With r²SCAN, we obtain for Sc<sub>3</sub>N (R3m) a G-modulus of 57 GPa and a Young's modulus of elasticity of 141 GPa.
Calculations on Ag2AuPS4 (Fmm2) with r²SCAN yield a CBM effective mass of 0.25 m_0.
With r²SCAN, we obtain for Ti6GaGe (P-6m2) a CIE L* of 79, an a* coordinate in CIELAB color space of -1, a CIELAB b* (+ yellow, − blue) of 4 and a CIELAB chroma C* of 4.
With r²SCAN, we obtain for Cu<sub>2</sub>CaP<sub>2</sub> (I4/mmm) a density of 4.90 g/cc.
Calculations on VTi<sub>3</sub>C<sub>2</sub>P<sub>2</sub> (P-3m1) with r²SCAN+rVV10 yield a N(E) within ~0.4 eV of E<sub>F</sub> of 0.425 states/eV per atom.
Calculations on Li on Ga's site next to interstitial H in beta-Ga2O3 (C2/m) with PBE0 (remark: the host may rearrange around Li_Ga–H_i(+2)) yield a (2+/+) level relative to the valence band maximum of 1.01 eV.
Calculations on ZnCu<sub>2</sub>Sc<sub>3</sub> (P-3m1) with r²SCAN yield a NN Sc–Cu separation of 2.78 Å and a NN Sc–Zn separation of 2.83 Å.
With r²SCAN, we obtain for a nanosheet of CdI<sub>2</sub> an E<sub>form</sub> of -0.86 eV per atom.
With HSE, we obtain for HfGeO<sub>4</sub> (Cmmm) an a of 6.473 Å, a unit-cell edge length b of 6.615 Å, a c of 3.040 Å, a density of 8.041 g/cc and an average nearest-neighbor distance ⟨d<sub>NN</sub>⟩ of 1.928 Å.
With r²SCAN, we obtain for ReKRb<sub>2</sub>O<sub>4</sub> (I-4) a ΔE<sub>hull</sub> of 10 meV per atom, a crystal binding energy relative to isolated atoms of 4.48 eV per atom, a density of 4.76 g/cc and a formation energy with SOC of -1.813 eV per atom.
Calculations on BaPd2Bi2 (P21/m) with r²SCAN+rVV10 yield a G-modulus of 20.3 GPa, a Young's modulus of elasticity of 55.6 GPa, a Poisson's ratio of 0.37, a density of 9.80 g/cc and a bulk modulus of 71.5 GPa.
With r²SCAN+rVV10, we obtain for Ta<sub>3</sub>CSe<sub>3</sub> (R-3) (remark: metallic, and in good metals electrons carry most of the heat) a bulk/shear modulus ratio of 1.92, a longitudinal elastic wave velocity (v<sub>l</sub>) of 3.26 km s⁻¹, a shear sound velocity of 1.81 km s⁻¹, a Debye-averaged speed of sound of 2.02 km s⁻¹, a Debye temperature θ<sub>D</sub> of 227 K and a κ<sub>ph</sub>,min of 0.55 W/(m K).
With rev-vdW-DF2, we obtain for the (110) surface of SrRhAuGa2 (P4/nmm) (6.5 Å film) (remark: doubtful: it includes the strain energy of another functional's geometry) a surface formation energy of 1.20 J/m2.
With r²SCAN, we obtain for In<sub>4</sub>CuPdSr<sub>2</sub> (Amm2) a second-order elastic constant C<sub>44</sub> of 24.7 GPa, a second-order elastic constant C<sub>55</sub> of 23.5 GPa and a second-order elastic constant C<sub>66</sub> of 48.3 GPa.
Calculations on the point defect C<sub>P</sub> in ordered Ga<sub>0.875</sub>Al<sub>0.125</sub>P (F-43m) (site multiplicity 16, Wyckoff letter e, coordinates 0.38 0.38 0.38) with r²SCAN with HSE06 band edges yield a (0/-) level relative to the valence band maximum of 0.07 eV and a (0/-) level's depth below the conduction band minimum of 2.20 eV.
Calculations on CoScGe (P-62m) with r²SCAN yield a 4p orbital population per Ge atom (occupied states) of 3.4 and a normalized first moment of the occupied Ge 4p projected density of states about E<sub>F</sub> of -2.97 eV.
With r²SCAN, we obtain for AuSrBaGeSi<sub>2</sub> (Fmmm) a g(E<sub>F</sub>) of 0.17 per eV per atom.
With r²SCAN0, we obtain for empressite (AgTe) an a of 20.345 Å, a unit-cell edge length b of 8.951 Å and a c of 4.710 Å. In experiments on it, a = 20.1, b = 8.882, c = 4.614 Å (diffraction, on the paper's own axes).
Calculations on the point defect Tl<sub>In</sub> (site 1 of 2) in In<sub>3</sub>AuMg<sub>12</sub> (P4/mmm) (substitution level 1/6) with WC yield a N(E) within ~0.4 eV of E<sub>F</sub> of 0.423 states/eV per atom.
With r²SCAN, we obtain for InAuS<sub>2</sub> (P2/c) a size of the S NMR quadrupolar coupling C<sub>Q</sub> of 8.34 MHz and a highest zero-field quadrupole resonance frequency of the S nuclei of 4.40 MHz.
Calculations on ZnHgSSe (R3m) (biaxially strained by -1% in the (0001) plane) with r²SCAN yield a strain energy per atom of 1.505 meV per atom and an average in-plane stress (σ<sub>xx</sub> + σ<sub>yy</sub>)/2 (tensile > 0) of -0.999 GPa.
With r²SCAN, we obtain for RuCo<sub>2</sub>La<sub>6</sub> (C2/m) an imaginary part of the interband dielectric function at 3 eV of 17 and an imaginary part of the interband dielectric function at 5 eV of 5.8.
Calculations on interstitial H in half-Heusler TiPtGe (F-43m) with r²SCAN with HSE06 band edges yield an emission FWHM at 300 K for electron capture in charge state 0 of 0.20 eV.
Calculations on YAtCl<sub>2</sub> (C2/m) with r²SCAN yield a non-SOC r2SCAN band gap of 3.27 eV.
With r²SCAN+rVV10, we obtain for a-Si<sub>0.87</sub>Al<sub>0.13</sub>O<sub>0.58</sub>N<sub>0.9</sub> (remark: a learned potential made the glass) a 300 K min. thermal conductivity (Cahill-Pohl) of 1.5 W/(m K), a Cahill-Pohl lower limit to the thermal conductivity at high T of 2.1 W/(m K), a longitudinal sound velocity of 8.92 km s⁻¹ and a shear-wave velocity V<sub>S</sub> of 5.14 km s⁻¹.
With r²SCAN+rVV10, we obtain for amorphous Ta54Pb25Zr21 oxide (remark: a learned potential made the glass) a Born effective charge averaged over O atoms of -2.52 e, a Born effective charge averaged over Pb atoms of 3.22 e, a Born effective charge averaged over Ta atoms of 5.81 e and a Born effective charge averaged over Zr atoms of 5.43 e.
With r²SCAN+rVV10, we obtain for hexagonal aluminum nitride (10-10) covered by orthorhombic ruthenium diantimonide (010) an interfacial work of separation of 1.23 J/m2, a smallest cross-interface atomic separation of 2.18 Å and a potential step due to the interface dipole of 0.76 eV.
Calculations on Au<sub>3</sub>AgTa<sub>6</sub> (Amm2) with PET-OMAD-S (machine-learned potential) yield a lowest zone-centre optic mode frequency (negative when imaginary) of 48.13 1/cm.
With r²SCAN+rVV10, we obtain for C<sub>14</sub>H<sub>18</sub>Cl<sub>4</sub> (P2<sub>1</sub>/c) a ΔE<sub>hull</sub> of 92 meV per atom, a crystal binding energy relative to isolated atoms of 4.49 eV per atom and a density of 1.51 g/cc.
With PBEsol+DMFT at 600 K with a fixed double counting, we obtain for AlZnCo<sub>2</sub> (Fm-3m) (double counting: fixed, bands: pbesol, kelvin: 600) a smaller of the magnetic-ion shares of the valence and conduction band edge states in DMFT, taken as 0 when no gap exists or a wide band sets it of 0.00 %.
Calculations on Cu<sub>3</sub>Ge (Pm-3m) with r²SCAN+SOC yield an E<sub>form</sub> of 0.03 eV per atom.
Calculations on AlZnSbTe (R3m) with DD-RSH-CAM with spin-orbit coupling yield a calculated excess of the smallest direct bandgap over the fundamental bandgap at the DD-RSH-CAM level of 0.06 eV.